First-principles data

Q: What does DFT (r2SCAN) give for cubic Ni₆Mn₈Ge₃ [Pm3̄m]?
A: The largest atomic moment is 3.64 μB, the magnetisation is 0.00 T, the size of the spin polarisation at Fermi level is 0.0 % and the lead of parallel spins over the best other order is -60 meV per magnetic atom.

Q: What does DFT (r2SCAN) give for tetragonal Ag₃SbTe₄ [I4̄2m]?
A: The density is 5.97 g/cm³, the cohesive energy is 2.58 eV/atom and the states at Fermi level is 0.10 per eV per atom.

Q: What does DFT-PBEsol give for a neutral aluminum vacancy defect (next to 6 Al and 4 Ni) in tetragonal Al₁₀Ni₃Rh₂ [P4/mmm] (vs. pure elements, 30 atoms/cell)?
A: The defect formation energy is 1.50 eV.

Task: estimate the DFT-PBEsol result for α-titanium (-1.6% isotropic strain within the (0001) plane).
Answer: lowest optical phonon at the zone centre (negative if imaginary) 121.9 cm⁻¹, resistivity from phonons at 300 K (in the basal plane) 46.94 μΩ cm, resistivity from phonons at 300 K (along c) 41.33 μΩ cm, electron-phonon coupling constant λ 0.536 and electrons' mean free path at 300 K 2.910 nm
In experiments on unstrained Ti (P63/mmc), the resistivity is 45.35 μΩ cm (single crystal, in the basal plane, 273 K) and the electron–phonon coupling constant is 0.38 (by McMillan's formula, from Tc and Debye temperature, mu* = 0.13). In experiments on unstrained Ti (hexagonal, P63/mmc), the resistivity is 48 μΩ cm (single crystal, along c, 298 K).

Q: What does PBEsol with the coupling to phonons give for tetragonal GaBa₅ [P4/mmm]?
A: The Sommerfeld coefficient γ is 64.37 mJ/(mol K²).

Q: What does DFT (r2SCAN) give for rhombohedral PdNaH₂ [R3̄m]?
A: The computed band gap is 0.00 eV.

Task: estimate the DFT-PBEsol result for trigonal NbTa₂CN₂ [P3m1].
Answer: bulk modulus 333 GPa

Q: What does DFT-PBEsol give for trigonal Cd₂BaP₂ [P3̄m1]?
A: The bulk modulus is 58 GPa.

Task: estimate the hybrid DFT (HSE06) result for orthorhombic mercuric bromide (HgBr₂) [Pnma].
Answer: computed least direct gap 3.66 eV
In experiments on HgBr2 (Cmc21), the band gap is 3.5 eV.

Task: estimate the DFT (r2SCAN) result for LuRh3B [Pm-3m].
Answer: volume 14.2 Å³/atom
In experiments on it, the volume is 14.16 Å³/atom (diffraction).

Task: estimate the DFT-PBEsol result for monoclinic Ge₃Si₃N₈ [Pm] (-0.75% axial strain in the [100] direction).
Answer: computed smallest direct gap 3.372 eV

Task: estimate the WC result for the (0 0 1) facet of tetragonal γ-lithium aluminate (4.7 Å thick layer).
Answer: surface ionization energy 6.10 eV

Q: What does DFT-PBE give for monoclinic LuNa₃Br₆ [P2₁/c]?
A: The energy of formation is -1.68 eV/atom.

Task: estimate the an independent-particle absorption spectrum (r²SCAN+rVV10, shifted to HSE06's gap) result for Si3Cl4F4 [Cc].
Answer: birefringence at 589 nm 0.213, refractive index at 589 nm 1.76 and computed height of the onset of absorption above the band gap 0.03 eV

Task: estimate the a learned potential, quasi-harmonic to first order, on a structure that the potential relaxed and DFT didn't result for YNbO4 [I41/amd].
Answer: thermal expansion along c at 300 K by a learned potential 11.1 10⁻⁶/K

Task: estimate the B3LYP result for tetragonal In₂PAs [P4̄m2].
Answer: computed band gap 1.18 eV

Task: estimate the hybrid DFT (HSE06) result for tetragonal WHfRa₂O₆ [I4/mmm].
Answer: volume 14.4 Å³/atom

Task: estimate the DFT (r2SCAN) result for Na2TiO3 [C2/c].
Answer: electronic permittivity by r2SCAN 3.09

Q: What does DFT (r2SCAN) give for rhombohedral ReMoCsO₇ [R3]?
A: The volume is 19.6 Å³/atom.

Task: estimate the HSE06@PBE result for monoclinic Cd₂BaAs₂ [C2/m].
Answer: computed band gap 0.91 eV
In experiments on Cd2BaAs2 (CaAl2Si2-type trigonal, P-3m1), the band gap is 0.4 eV (ceramic, four-probe electrical resistivity versus temperature).

Q: What does DFT (r2SCAN) give for orthorhombic MnSr₄O₅ [Cmcm]?
A: The net moment is 0.00 μB/atom.

Q: What does GW (G0W0 from PBEsol) give for antifluorite lithium selenide [Fm3̄m]?
A: The computed smallest direct gap is 4.958 eV.

Q: What does MACE-MPA-0 (machine-learned potential) give for tetragonal Ni₅PdFeCo [P4/mmm]?
A: The energy of formation is -0.01 eV/atom.

Q: What does DFT-PBEsol give for BaNiAs [Cmce]?
A: The volume is 23.5 Å³/atom.

Q: What does a learned potential, quasi-harmonic to first order, on a structure that the potential relaxed and DFT didn't give for RhTeBr [Pnma]?
A: The thermal expansion along c at 300 K by a learned potential is 13.5 10⁻⁶/K.

Q: What does r²SCAN+U give for tetragonal iron dioxide (FeO₂) [I4̄2d]?
A: The largest atomic moment is 2.98 μB, the magnetisation is 0.00 T and the lead of parallel spins over the best other order is -148 meV per magnetic atom.

Q: What does rSCAN give for m-lanthanum niobate (remark: doubtful: it includes the strain energy of another functional's geometry)?
A: The energy of formation is -3.38 eV/atom.

Task: estimate the PBEsol+DMFT at 600 K with U = 8 eV and a fixed double counting, paramagnetic result for tetragonal Ni₅Rb₂Se₅ [I4/m] (u: 8.0, double counting: fixed, kelvin: 600).
Answer: paramagnet's gap by DMFT 0.0 eV, mass enhancement by DMFT 1.6, electronic heat capacity coefficient γ by DMFT, per formula unit 46.4 mJ/(mol K²), paramagnet's largest lasting local moment along one axis by DMFT 0.2 μB and largest instantaneous local moment along one axis by DMFT 1.07 μB

Q: What does DFT-PBE give for Co2NiPtN [P4/mmm]?
A: The density is 11.62 g/cm³, the energy above competing phases is 82 meV/atom, the cohesive energy is 5.11 eV/atom and the states at Fermi level is 1.15 per eV per atom.

Task: estimate the HSEsol result for rhombohedral Hg₂SrBaO₄ [R3m].
Answer: computed least direct gap 4.17 eV, density 6.84 g/cm³ and energy above competing phases 23 meV/atom

Task: estimate the r²SCAN+rVV10 result for tetragonal Sn₂TlCl₅ [I4/mcm].
Answer: density 4.73 g/cm³, energy above competing phases -17 meV/atom and cohesive energy 3.22 eV/atom

Q: What does DFT (r2SCAN) give for trigonal ScAgP₂S₆ [P3̄1c]?
A: The bulk modulus is 21 GPa.